Calculated properties

Ta2NiZn2O8 (C2/c)
functional: r2SCAN+U and HSE06
ε(0): 16.4

AlZn3Y2 (Cm)
functional: r2SCAN meta-GGA
ħω_p: 3.42 eV
root-mean-square Fermi velocity: 4.39 ×10⁵ m/s
λ × ρ0: 19.7 ×10⁻¹⁶ Ω m²
plasma frequency along the direction where it is lowest: 3.16 eV
largest intraband plasma frequency: 3.74 eV
ρ0λ along the best axis: 17.0 ×10⁻¹⁶ Ω m²

Mg2GeSiN4 (Pmn21)
functional: r2SCAN with HSE06 band edges
Fermi-level limit for hole doping measured upward from the top of the valence band: 0.95 eV
depth of the n-type pinning level below EC: 1.05 eV

NbWTa2P4 (P-6m2)
functional: vdW-DF2
atomic volume: 16.7 Å³ per atom

Ir4Ni (R-3m)
functional: r2SCAN meta-GGA
ε″ (interband, 3 eV): 18
ε″ (interband, 5 eV): 7.4

Sn2Pd5La2 (P4/mmm)
functional: r2SCAN meta-GGA
mean ε2 over 800–2500 nm (interband only, no Drude term): 24

Mo4BiCs5O16 (C2/c), F replacing O (F_{O}), site 8f at 0.2 0.44 0.49, in the growth that favours it most
functional: r2SCAN with HSE06 band edges
formation energy with the Fermi level at midgap: 0.19 eV

trihafnium tetranitride (Hf3N4) (C2/m), -2.25% biaxial strain in the (001) plane, other dimensions held
functional: DFT (PBEsol)
lowest Γ-point phonon frequency excluding acoustic modes (imaginary reported as negative): 108.4 cm-1

(11-20)-oriented Ca3As2P surface (P-62m)
functional: r2SCAN meta-GGA
surface energy σ: 0.78 J m⁻²

Ba2IrO3 (Immm)
functional: r2SCAN meta-GGA
phonon energy at 50% accumulation of the 77 K electrical resistivity: 13 meV

Sr2BaF6 (I4/mmm), Y replacing Sr (Y_{Sr}), in the growth that favours it most
functional: r2SCAN with HSE06 band edges
formation energy with the Fermi level at midgap: -2.67 eV

Gd2H2I3Cl (P3m1)
functional: r2SCAN+rVV10 shifted to the HSE06 gap
n(0): 2.16
high-frequency dielectric constant: 4.65
refractive index at a wavelength of 589 nm: 2.22
long-wavelength birefringence: 0.039
refractive-index anisotropy at 589 nm: 0.047
Abbe number (νd): 25

GaPt3Ba4 (Pmm2)
functional: r2SCAN meta-GGA
total DOS at the Fermi energy calculated with SOC: 0.54 per eV per atom

monoclinic Berthollet's salt
functional: HSE06+D3
calculated Eg: 7.29 eV
observed: band gap = 8.0 eV (reflection and photoemission yield spectra)

BaNi2Sn2O7 (I4/mmm), at 600 K
functional: r2SCAN+U
median mean free path (MFP) of heat-conducting phonons: 7.4 nm
median group velocity of heat-carrying phonons: 3.0 km/s
median τ of heat-carrying phonons: 2.8 ps

ErNi4As2 (P42/mnm)
functional: r2SCAN meta-GGA
reflectivity for light of wavelength 450 nm: 44 %
reflectivity for light of wavelength 550 nm: 47 %
reflectivity for light of wavelength 633 nm: 53 %
reflectivity for light of wavelength 650 nm: 53 %

Ga2Au2MgCa (P-3m1)
functional: r2SCAN meta-GGA
ε″ (interband, 3 eV): 13
ε″ (interband, 5 eV): 5.3

C10H16CdN2O4S4 (P-1)
functional: r2SCAN+rVV10
C45: -0.7 GPa
C46: -1.0 GPa
C56: 2.4 GPa

YCa3S4 (Cmmm)
functional: r2SCAN meta-GGA
DOS(EF): 0.22 per eV per atom

Pt4RhW (Pmmm)
functional: r2SCAN + spin-orbit coupling
magnetocrystalline anisotropy constant: 1.28 MJ/m³
magnetocrystalline anisotropy energy: 0.72 meV per magnetic atom
spin magnetisation: 0.18 T

In2ZnCu2S5 (Cm), In vacancy defect (Vac_{In}), site 2a at 0.8 0 0.82
functional: r2SCAN with HSE06 band edges
remark: further charges may be stable
no. of unpaired electrons for defect charge -2: 1
no. of unpaired electrons for defect charge -3: 0.00

CaGe (Cmcm)
functional: r2SCAN meta-GGA
relative increase in electrical resistivity with temperature at 300 K: 0.36 % per K
77 K resistivity: 5.5 uOhm cm
ρ_wire (8 nm, 300 K, best of three axes): 43 uOhm cm
electronic mean free path λ at T = 300 K weighted by contribution to the current: 9.4 nm
Drude momentum relaxation time at 300 K: 15 fs
Wiedemann–Franz estimate of κe at T = 300 K: 20 W/(m·K)

Ga4Pt5La2 (Fmmm)
functional: r2SCAN meta-GGA
ε″ (interband, 3 eV): 9.4
ε″ (interband, 5 eV): 8.8

Al3In2N5 (I-4m2)
functional: DFT (PBEsol)
remark: without LO-TO splitting
highest-frequency Γ mode without LO–TO splitting: 741 cm-1